Simulation summary

Experimentally, CaGaHSi (P3m1) has a volume of 17.26 Å³/atom (diffraction). According to r2SCAN, CaGaHSi (P3m1) has a cell volume per atom of 17.0 Å³ per atom.

At the r2SCAN+rVV10 level, HoO4Sb (P-1) shows a cell volume per atom of 12.2 Å³ per atom.

According to r2SCAN, LiMn5Te6 (P-31m) has a cell volume per atom of 24.1 Å³ per atom.

At the HSE06 level, ordered Sn3.5Ge1.5Pb (P3m1) shows a cell volume per atom of 33.0 Å³ per atom.

At the rVV10 level, Br6F3Lu2Y (C2/m) (uniaxial strain ε = -1% along [001]) shows a cell volume per atom of 27.6 Å³ per atom.

At the r2SCAN level, F7SrZn2 (Cmmm) shows a cell volume per atom of 12.3 Å³ per atom.

Experiment gives C6H12N4OS (P-1) a volume of 9.28 Å³/atom (100 K, diffraction). At the r2SCAN+rVV10 level, C6H12N4OS (P-1) shows a cell volume per atom of 8.8 Å³ per atom.

At the PBEsol level, Ag3Hf2TiZr6 (Cmmm) ((001) biaxial strain, ε = +3%) shows a cell volume per atom of 20.6 Å³ per atom.